Computed values

When wolframite-type O$_{4}$ScTa (P2/c) is calculated with HSE06, the calculated min. direct gap is 5.83 eV.
We ran r2SCAN+rVV10 on Cu$_{6}$P$_{12}$SSi$_{6}$Sn$_{4}$ (I$\bar{4}$3m) and found that its formation enthalpy is -0.21 eV/atom.
We ran r2SCAN+U on Ac2MnScO6 (P4/mmm) and found that its saturation magnetic polarisation J$_{s}$ is 0.35 T and its spin polarization of the density of states at the Fermi level is 100 %.
We ran r2SCAN shifted to the HSE06 gap on ordered Hf$_{0.875}$Zr$_{0.125}$O$_{2}$ (P$\bar{1}$) and found that its static refractive index n(0) is 2.07, its ε$_{inf}$ is 4.29, its index of refraction at 589 nm is 2.10, its Δn(λ → ∞) is 0.069, its birefringence at 589 nm is 0.074 and its Abbe number (ν$_{d}$) is 47.
We ran r2SCAN+rVV10 on CuC$_{3}$N$_{7}$H$_{4}$ (P$\bar{1}$) and found that its electric field gradient (EFG) V$_{zz}$ at copper nuclei is 13.6 ×10²¹ V/m², its (V$_{xx}$ − V$_{yy}$)/V$_{zz}$ at the Cu site is 0.58, its Cu quadrupolar coupling constant C$_{Q}$ (absolute value) is 72.4 MHz and its maximum copper nuclear quadrupole resonance (NQR) frequency is 38.2 MHz.
When Ca$_{2}$Cu$_{3}$Ga$_{4}$ (Fmmm) is calculated with r2SCAN, the density of electronic states at ε$_{F}$ is 0.44 per eV per atom.
When Ca2Au3In6 (P-62m) is calculated with r2SCAN, the bulk modulus B is 62 GPa.
When Ba3Ga3TaSi2O14 (P321) is calculated with r2SCAN, the volume per atom is 14.3 Å^3/atom. In experiments on it, the volume is 14.17 Å³/atom (298 K, diffraction).
When Se$_{2}$SnSr (P2$_{1}$/c) is calculated with r2SCAN+rVV10, the mean net atomic charge of Sr from Bader analysis is 1.52 e, the mean net atomic charge of Sn from Bader analysis is 0.83 e and the mean net atomic charge of Se from Bader analysis is -1.18 e.
We ran HSE06 on the (100) Ca$_{2}$GePt$_{2}$ surface (Fdd2) (4.9 Å film) (remark: doubtful: it includes the strain energy of another functional's geometry) and found that its γ$_{surf}$ is 1.18 J m-2.
We ran r2SCAN on Au$_{2}$Y$_{3}$Zn$_{4}$ (C2/m) and found that its ω$_{p}$ is 4.58 eV, its √⟨v_F²⟩ is 5.13 ×10⁵ m/s, its ρ·λ is 13.2 ×10⁻¹⁶ Ω m², its lowest Drude plasma frequency is 3.99 eV, its maximum plasma energy ħω_p is 5.17 eV and its resistivity scaling figure of merit ρλ for the best axis is 10.2 ×10⁻¹⁶ Ω m².
When BrN$_{3}$Nd$_{6}$S$_{4}$ (Pnma) is calculated with r2SCAN, the electric field gradient (EFG) V$_{zz}$ at bromine nuclei is -4.17 ×10²¹ V/m², the (V$_{xx}$ − V$_{yy}$)/V$_{zz}$ at the Br site is 0.95, the Br quadrupolar coupling constant C$_{Q}$ (absolute value) is 31.1 MHz and the maximum bromine nuclear quadrupole resonance (NQR) frequency is 17.7 MHz.